Ag10AlCd [C2/m]; DFT-r2SCAN; cell length a 9.662 Å; cell length b 8.764 Å; c 4.997 Å; mass density 9.727 g/cm³; average distance from each atom to its closest neighbor 2.859 Å; cell angle beta (conventional cell) 100.6 deg
Sc5Rh6Ga [Immm]; DFT-r2SCAN; cell length a 4.479 Å; cell length b 6.373 Å; c 13.41 Å
SrUSe2O8 [P-1], F substituting for O (site 5 of 8), 1 in 16; DFT-PBEsol; cell length a 5.744 Å; cell length b 6.824 Å; c 11.28 Å; mean distance between the dopant and the closest atom 2.123 Å; ΔV/V (per-atom volumes) 1.958 %
hexagonal Pr2O3; r2SCAN+rVV10; cell length a 3.888 Å; c 6.041 Å; vs lab value: a = 3.85, c = 6 Å (powder X-ray diffraction)
Fe2B [I4/mcm]; DFT-PBEsol; cell length a 4.988 Å; c 4.159 Å; mass density 7.865 g/cm³; average distance from each atom to its closest neighbor 2.115 Å; min. B–1NN distance 2.079 Å; maximum first-shell bond length around boron 2.133 Å; vs lab value: a = 5.078 Å (CuAl2 type), density = 7.3 g/cm³ (tetragonal)
In4Ga2Sb3As3 [P-4m2]; DFT-r2SCAN; cell length a 4.373 Å; c 18.66 Å; mass density 5.532 g/cm³; average distance from each atom to its closest neighbor 2.644 Å
NaBS2 [R-3c], Pb(Na), 16.7% Pb-doped; DFT-r2SCAN; cell length a 15.08 Å; c 7.532 Å; doped-site bond distance d_avg, averaged over the 6 nearest neighbours 3.050 Å; ΔV/V (per-atom volumes) 1.301 %
C2H18CdN2O12S2 [P-1], under 1.5 GPa; rVV10; cell length a 6.890 Å; cell length b 7.126 Å; c 7.338 Å; mass density 2.261 g/cm³; average distance from each atom to its closest neighbor 1.193 Å; min. Cd–1NN distance 2.281 Å; vs lab value: C2H18CdN2O12S2 (P-1): a = 6.911, b = 7.306, c = 7.363 Å (single crystal, 293 K, single-crystal X-ray diffraction, on the paper's own axes)
CrRh5 [P-62m]; DFT-r2SCAN; cell length a 4.654 Å; c 4.262 Å; mass density 11.77 g/cm³; average distance from each atom to its closest neighbor 2.628 Å; smallest interatomic separation 2.621 Å
Cs2TlAgBr6 [Fm-3m]; LAK; cell length a 11.293 Å; vs lab value: a = 11.08 Å
TiPdCuIn [F-43m]; DFT-r2SCAN; cell length a 6.310 Å; mass density 8.795 g/cm³; average distance from each atom to its closest neighbor 2.732 Å; smallest interatomic separation 2.732 Å
L21 Rh2CuSn; r2SCAN+D4; cell length a 6.132 Å; vs lab value: a = 6.146 Å (L21 Heusler, powder, 298 K)
cubic Laves phase SmRh2; BLYP; cell length a 7.739 Å; vs lab value: a = 7.539 Å (MgCu2 type)
KNaSmTaO5 [P4/nmm]; DFT-PBEsol; cell length a 5.656 Å; c 8.241 Å; mass density 5.963 g/cm³; average distance from each atom to its closest neighbor 2.116 Å; smallest interatomic separation 1.850 Å
Ti3Sn [Pm-3m], Bi(Sn), 1 of 8 replaced; DFT-r2SCAN; cell length a 4.162 Å; doped-site bond distance d_avg, averaged over the 12 nearest neighbours 2.982 Å; ΔV/V (per-atom volumes) 0.521 %
Ga5N2PAs2 [R3m]; DFT-r2SCAN; cell length a 3.663 Å; c 45.13 Å; mass density 5.295 g/cm³; average distance from each atom to its closest neighbor 2.155 Å
CeOs4P12 [Im-3]; DFT-PBE; cell length a 8.119 Å; vs lab value: a = 8.063 Å (X-ray diffraction)
InAl3P4 [R3m]; DFT-r2SCAN; cell length a 3.946 Å; c 38.75 Å
TiHfTaGe6 [P2], under 4.5 GPa; DFT-r2SCAN; cell length a 4.924 Å; cell length b 6.794 Å; c 4.935 Å; mass density 9.767 g/cm³; average distance from each atom to its closest neighbor 2.651 Å; min. Ta–1NN distance 2.671 Å
Fe3CoPd4 [C2/m]; DFT-PBEsol; cell length a 8.322 Å; cell length b 3.748 Å; c 7.502 Å; mass density 10.37 g/cm³; average distance from each atom to its closest neighbor 2.625 Å; cell angle beta (conventional cell) 116.8 deg
CaCuGa2Si [Imm2]; DFT-r2SCAN; cell length a 4.041 Å; cell length b 4.142 Å; mass density 5.104 g/cm³
Ba2F2BrI [P4mm]; DFT-r2SCAN; cell length a 4.572 Å; c 7.968 Å
GaPOS3 [P1], under uniaxial strain of -2.4% in the [001] direction; DFT-r2SCAN; cell length a 5.233 Å; cell length b 5.619 Å; c 5.543 Å; mass density 2.838 g/cm³; average distance from each atom to its closest neighbor 1.855 Å; min. S–1NN distance 2.039 Å
Cu6BiSbSe8 [Amm2]; DFT-r2SCAN; cell length a 8.141 Å; cell length b 8.053 Å; c 11.30 Å; mass density 6.024 g/cm³; average distance from each atom to its closest neighbor 2.425 Å; min. Sb–1NN distance 2.665 Å